DFT results

r2SCAN+rVV10 run on hexagonal WC (10-11)/tetragonal NbPd3 (101) junction, coincidence cell 4 finished: interfacial work of separation = 5.05 J m⁻², minimum distance across the interface d_min = 2.20 Å
DFT-r2SCAN run on Ca2La2MgTi3O12 (space group P1) (remark: without LO-TO splitting) finished: ω_max(Γ) = 773 1/cm
DFT-r2SCAN run on IrZrSi (space group P-62m, No. 189) finished: free-carrier plasma frequency = 2.58 eV, RMS Fermi velocity = 2.95 ×10⁵ m/s, ρλ = 23.7 ×10⁻¹⁶ Ω m², minimum unscreened plasma frequency = 2.14 eV, plasma frequency along the direction where it is highest = 3.29 eV, ρλ along the most favorable axis = 16.3 ×10⁻¹⁶ Ω m²
SOGGA run on LaAcS4, (010) slab, slab thickness of about 8 Å, indexed in the ordered cell, Ac atoms nearest the surface replaced with Lu finished: ionization potential (IP) = 4.60 eV
DFT (LDA) run on V5Se2S2(001) (space group C2/m, No. 12), 19.3 Å thick finished: average DOS within approximately ±0.2 eV of the Fermi level = 0.849 states/eV per atom
DFT-HSE06 run on LiGeBiS3 (space group P3m1) finished: density = 5.031 g/cc, nearest-neighbor distance averaged over all atoms = 2.677 Å, a-axis length = 3.899 Å, lattice constant c = 9.647 Å, avg. NN distance at the S site (6 neighbors) = 2.772 Å
DFT-r2SCAN run on PtRh5Ni6 (space group Immm, No. 71) finished: Ni-projected spin moment magnitude from a calculation with spin-orbit coupling = 0.99 Bohr magnetons, Rh-projected spin moment magnitude from a calculation with spin-orbit coupling = 0.90 Bohr magnetons, Pt-projected spin moment magnitude from a calculation with spin-orbit coupling = 0.38 Bohr magnetons, net spin moment with SOC = 10.26 μB per formula unit
r2SCAN+rVV10 and r2SCAN run on ordered AlSb0.5As0.5 (space group I-42d, No. 122) finished: Fröhlich coupling constant α for holes = 0.207, stabilisation energy of the hole polaron = 9.4 meV, average LO phonon energy = 45 meV
DFT-HSE06 run on Lu2Mo3O12 (space group P-421m) finished: computed bandgap = 4.98 eV
DFT-r2SCAN run on indium monosulfide (space group Pnnm, No. 58) finished: mean atomic volume = 24.9 Å3/atom [lab value: volume 23.29 Å³/atom (diffraction)]
DFT-r2SCAN run on IrSnLi4O6 (space group C2, No. 5) finished: shortest Ir–O bond length = 1.98 Å, shortest Li–O bond length = 2.03 Å, shortest Sn–O bond length = 2.06 Å
LAK run on Ir4NbMg3 (space group P4/mmm, No. 123) finished: heat of formation = -0.66 eV atom⁻¹
DFT-r2SCAN run on WMnPt6 (space group P4/mmm) finished: modulus of rigidity = 103 GPa, Young's modulus = 272 GPa, Poisson's ratio = 0.32, density = 19.3 g/cc, bulk modulus (K) = 252 GPa, universal anisotropy index A^U = 0.48
r2SCAN+rVV10 run on InAsSe (space group Pnma), (001) surface, ending in Se over In finished: cleavage energy = 24.1 meV/Å², direction-averaged surface stress (tensile positive) = 0.0 N/m
DFT-r2SCAN run on NbTiSc2N4 (space group P2/m, No. 10) finished: modulus of rigidity = 178 GPa, Young's modulus = 436 GPa, Poisson's ratio = 0.22, density = 5.61 g/cc, bulk modulus (K) = 262 GPa, universal anisotropy index A^U = 0.11
HSE06 + spin-orbit coupling run on Ag2BeGeS4 (space group I-4), holes finished: Seebeck coefficient at 900 K and a carrier concentration of 1e+18 cm⁻³ = 813 μV/K, Seebeck coefficient at 900 K and a carrier concentration of 1e+19 cm⁻³ = 615 μV/K, Seebeck coefficient at 900 K and a carrier concentration of 1e+20 cm⁻³ = 417 μV/K, Seebeck coefficient at 900 K and a carrier concentration of 1e+21 cm⁻³ = 218 μV/K
r2SCAN+rVV10 with HSE06 band edges run on orthorhombic Au2O3 (010)/cubic GaP (110) interface finished: valence band step from the substrate to the film = -1.26 eV, conduction band step from the substrate to the film = -0.97 eV
r2SCAN + spin-orbit coupling run on BaCuN (space group C2/c), electrons (remark: The undoped crystal's own electrons and holes change the coefficient by 10 μV/K or more up to 10¹⁹ per cm³ at 300 K, up to 10²⁰ at 600 K and up to 10²⁰ at 900 K, and the second set's often at heavier doping and lower temperature too. Those values hang on the gap, and on giving electrons and holes the same relaxation time. r2SCAN can close a real gap. HSE06 gives these bands a gap of 0.55 eV) finished: peak τ-scaled power factor σS²/τ at 300 K = 2.2 ×10¹⁰ W/(m K² s), peak τ-scaled power factor σS²/τ at 600 K = 5.0 ×10¹⁰ W/(m K² s), peak τ-scaled power factor σS²/τ at 900 K = 9.5 ×10¹⁰ W/(m K² s)
DFT-r2SCAN run on Sn2CuBa (space group Cmcm, No. 63) finished: mean atomic volume = 27.4 Å3/atom
DFT-r2SCAN run on BaHf(BO3)2 (space group R-3) finished: Pugh's ductility index (B/G) = 2.32, longitudinal sound velocity vL = 5.33 km s⁻¹, transverse acoustic velocity = 2.79 km s⁻¹, average elastic wave velocity vm = 3.12 km s⁻¹, Debye temperature = 394 K, amorphous limit of the lattice thermal conductivity = 1.1 W/m·K
N12-SX run on Bi2SO6 (space group Cmce, No. 64) finished: reflectance R at λ = 589 nm = 19.45 %, refractive index n (λ = 589 nm) = 2.578, k at 589 nm = 0.000, refractive index n (λ = 193 nm) = 2.980, k at 193 nm = 1.126
r2SCAN+rVV10 run on CaBa2Se3 (space group P-3m1, No. 164), at T = 600 K finished: lattice contribution to the thermal conductivity = 1.9 W/m·K, isotopically pure lattice thermal conductivity = 1.9 W/m·K, lattice thermal conductivity at a grain size of 100 nm = 1.5 W/m·K, lattice thermal diffusivity = 1.5 mm²/s, volumetric heat capacity at constant volume = 1.27 MJ/(m³ K), anharmonic phonon line width in % of frequency (heat-capacity-weighted average) = 3.2
DFT-r2SCAN run on Rh3Ca2Li (space group R-3m, No. 166) finished: Rh–Rh nearest-neighbor distance = 2.66 Å, shortest Li–Rh bond length = 2.67 Å, shortest Ca–Rh bond length = 3.09 Å
DFT-r2SCAN run on PdSr4Ba (space group C2/c, No. 15) finished: compression modulus = 12 GPa